Computed values

tetragonal YTaSi [#129] by DFT (r2SCAN) => bulk modulus 112 GPa
monoclinic KAcCu2H6 [#15] by DFT (r2SCAN) => nearest neighbours (Cu–H) 1.57 Å, nearest neighbours (Ac–H) 2.57 Å, nearest neighbours (K–H) 2.88 Å
monoclinic KMoCl5 [#15] by r²SCAN+U+rVV10 => hole mass (at 5° from the normal to the ab plane) 9.9 m_e, hole mass (at 5° from a) 19 m_e, hole mass (along b) 28 m_e
Y2TiIr4Ga3 [P-4m2] by DFT (r2SCAN) => nearest neighbours (Ir–Ga) 2.47 Å, nearest neighbours (Ti–Ir) 2.54 Å, nearest neighbours (Y–Ga) 3.11 Å
hexagonal Zr4InC2Bi [#187] by DFT (r2SCAN) => permittivity at 633 nm (ε1) 1.2, permittivity at 633 nm (ε2) 17
Ag2PdBr8 [C2/m] by r²SCAN+rVV10 => volume 30.7 Å³ per atom
niobium by DFT (r2SCAN) (remark: metallic, and in good metals electrons carry most of the heat) => electronic thermal conductivity by Wiedemann Franz at 300 K 38 W/(m K), transverse sound speed 1.67 km/s, mean sound speed 1.90 km/s, Debye temperature 216 K, minimum lattice thermal conductivity 0.67 W/(m K) [experiment: transverse speed of sound 2100 m/s, or 2.1 km/s (bcc), Debye temperature 275 K (bcc, calorimetric, approximate)]
MgMnGa4Se8 [P-4], at 300 K by r²SCAN+rVV10 => cubic forces at classical thermal displacements percent of harmonic 18, four phonon percent of heat carrying phonons scattering 8, tunnelling percent of conductivity 2
C2/m Ni3Sn4(100) on Immm Sr2PdO3(001) by r²SCAN+rVV10 => shortest distance across 1.88 Å, interface dipole 1.89 eV
β-gallium(III) oxide [#12], S_{O}-Al_{Ga} by hybrid DFT (HSE06) => net spin moment (charge +2) 0 μB, net spin moment (charge 0) 0 μB
monoclinic Au7In2SnSb2 [#12] by DFT (r2SCAN) => plasma frequency 5.27 eV, rms Fermi velocity 8.74 ×10⁵ m/s, resistivity times mean free path 16.6 ×10⁻¹⁶ Ω m², lowest plasma frequency 2.81 eV, highest plasma frequency 6.31 eV, resistivity times mean free path along best axis 12.2 ×10⁻¹⁶ Ω m²
defect chalcopyrite mercury gallium selenide by revPBE => energy of formation -0.46 eV per atom
tetragonal ordered Ti0.5Zr0.5Cu [#99] by DFT (PBEsol) => lowest optical phonon at the zone centre (negative if imaginary) 154.5 cm⁻¹
tetragonal AgIn3P2Te2 [#115] by r²SCAN+rVV10 and r²SCAN => strongest infrared line 294 cm-1, strongest infrared line's intensity 1264 km/mol, total infrared intensity 2106 km/mol, highest polar longitudinal frequency 316 cm-1
orthorhombic ordered TiGe0.25Si1.75 [#24] by DFT (r2SCAN) => shear modulus 119 GPa, Young's modulus 281 GPa
trigonal Sc2AgGa3 [#156] by DFT (r2SCAN) => elastic constant (C11) 172 GPa, elastic constant (C12) 77.7 GPa, elastic constant (C13) 44.1 GPa, elastic constant (C33) 137 GPa, elastic constant (C44) 65.9 GPa, elastic constant (C14) -4.7 GPa
ZnSiAs2(100)/TiO2(112) (I41/amd) by r²SCAN+rVV10 with HSE06 band edges => valence offset (film less substrate) 2.90 eV, conduction offset (film less substrate) 1.00 eV
KPb2(CO3)2F [P63/mmc] by r²SCAN+rVV10 => layer thickness between outermost nuclei 4.60 Å, layer strain when freed -0.9 %, layer spacing in the crystal 6.88 Å, shortest contact between layers 2.91 Å
Co2NiAl4 [R-3m] by DFT (r2SCAN) => mean Bader charge (Co) -2.95 e, mean Bader charge (Ni) -1.34 e, mean Bader charge (Al) 1.81 e
orthorhombic YAlTiO5 [#55] by DFT (r2SCAN) => distance to the next valence band 0.00 eV
orthorhombic La2Pt [#62] by DFT (r2SCAN) => density of states within about 0.4 eV of the Fermi level 0.949 states/eV per atom
Nb2W2O11 [R-3m], sheet, 2 layers by r²SCAN+rVV10 => cleavage energy 0.60 J/m²
K2SrMgP2 [P-4m2] by DFT (PBEsol) => energy of formation -0.62 eV per atom
21R-silicon carbide, [1-100] axis strained uniaxially by +3.6% by DFT (r2SCAN) => volume 10.6 Å³ per atom [experiment: unstrained SiC (P3m1): volume 10.34 Å³/atom (diffraction)]